At the r²SCAN level, Co9 Lu4 Mn1 Si2 Zr2 (P-3m1) shows a B0 of 132 GPa.
At the r²SCAN level, CoGe2 (cobalt digermanide) (Cmce) shows a B0 of 145 GPa.
At the HSE06 level, Ag4 Mg3 Ti1 (P4/mmm) shows a B0 of 75 GPa.
According to r²SCAN, As1 S2 Sc3 (Immm) has a B0 of 100 GPa.
According to r²SCAN, Al2 Ba1 Ga2 (I4/mmm) has a B0 of 53 GPa.
At the r²SCAN+U level, Ga2 Mo1 O6 Sc1 (C2/c) shows a B0 of 170 GPa.
At the r²SCAN level, Rh3Ir (I4/mmm) shows a B0 of 308 GPa.
At the r²SCAN+rVV10 level, C14H16N2O6Zn (P21/c) shows a B0 of 22 GPa.
According to r²SCAN, MgGeN2 (magnesium germanium nitride) (Cm) has a B0 of 159 GPa.
According to r²SCAN, In2 Sn1 Te1 (Pmma) has a B0 of 34 GPa.
According to r²SCAN, Fe6 Ge6 Y1 (Cmcm) has a B0 of 129 GPa.
At the r²SCAN0 level, monticellite (calcium magnesium orthosilicate) (Pnma) shows a B0 of 116 GPa. In experiments on CaMgSiO4 (Pnma), the bulk modulus is 113 GPa (olivine, single crystal, 300 K, isothermal, K' fixed at 4, natural sample with minor Fe, high-pressure X-ray diffraction).
According to r²SCAN, Ca1 Ga4 Sc2 (Immm) has a B0 of 64 GPa.
According to r²SCAN, Hg2 Ir3 Mo2 Ni1 (I4mm) has a B0 of 210 GPa.
According to r²SCAN, Co2 Ga1 Ge1 Sn1 (P3m1) has a B0 of 140 GPa.
At the r²SCAN+U level, Mn4 O8 Sr1 (C2/m) shows a B0 of 83 GPa.
According to r²SCAN+U+rVV10, CoSeO4·5H2O (P-1) has a B0 of 39 GPa.
At the r²SCAN level, Gd4 Si3 (I-43d) shows a B0 of 68 GPa.
According to r²SCAN, C4 Os1 Sc3 (Immm) has a B0 of 203 GPa.
At the r²SCAN+rVV10 level, Rb2PbCl6 (rubidium hexachloroplumbate) (Fm-3m) shows a B0 of 18 GPa.
According to r²SCAN, CoRhNi4Zn2C2 (I4/mmm) has a B0 of 223 GPa.
According to r²SCAN, Reuss's bound at 300 K, CaIrO3 (calcium iridate) (Cmcm) has a B0 of 169 GPa. Experimentally, it has a bulk modulus of 180.2 GPa (powder, in situ x-ray diffraction under pressure).
At the r²SCAN level, Ag1 Ge2 La1 Pd1 (I-4m2) shows a B0 of 102 GPa.
According to r²SCAN+rVV10, Ga2As2HBr (R3m) has a B0 of 39 GPa.